Ga1 La2 P3 Pt4 [P4̄m2]; r2SCAN; volume per atom 18.2 Å^3/atom
H₂BOF₃·H₂O [P2₁/c]; r2SCAN+rVV10; volume per atom 8.2 Å^3/atom; vs experimental value: volume = 8.92 Å³/atom (diffraction)
Ni1 O4 Se2 Ta2 [Pm]; r2SCAN+rVV10; volume per atom 14.6 Å^3/atom
Al1 C1 Co1 Fe2 [P4/mmm]; LDA (remark: doubtful); volume per atom 9.7 Å^3/atom
B4 O11 Sc2 Sr2 [P1̄]; r2SCAN; volume per atom 11.6 Å^3/atom; vs experimental value: volume = 11.60 Å³/atom (diffraction)
Mg4Te3O [P-43m]; MACE-MPA-0 (machine-learned potential); volume per atom 26.5 Å^3/atom
As1 Cd1 Rb1 [P4/nmm]; r2SCAN; volume per atom 29.6 Å^3/atom
Ca1 Co2 La1 Ru2 [Imm2]; PBEsol; volume per atom 16.6 Å^3/atom
Ba1 Cu2 Ti4 [P4/mmm]; r2SCAN; volume per atom 22.1 Å^3/atom
LaU2O7 [P21/m]; r2SCAN+U; volume per atom 13.6 Å^3/atom
Na4Y3ScTe8 [R-3m]; r2SCAN+rVV10; volume per atom 30.5 Å^3/atom
YMg₂ Laves phase; r2SCAN; volume per atom 26.1 Å^3/atom; vs experimental value: volume = 25.47 Å³/atom (diffraction)
Fe4 Ga1 Ir2 Ru2 Ti4 Zn3 [Fmm2]; PBEsol; volume per atom 13.0 Å^3/atom
Au3 In2 Sn1 [R32]; PBEsol; volume per atom 21.9 Å^3/atom
Ba1 Mn1 Se6 Sr1 Ti1 [P3m1]; PET-OMat-S (machine-learned potential); volume per atom 25.3 Å^3/atom
MnAl30SiO48 [P1]; r2SCAN; volume per atom 8.4 Å^3/atom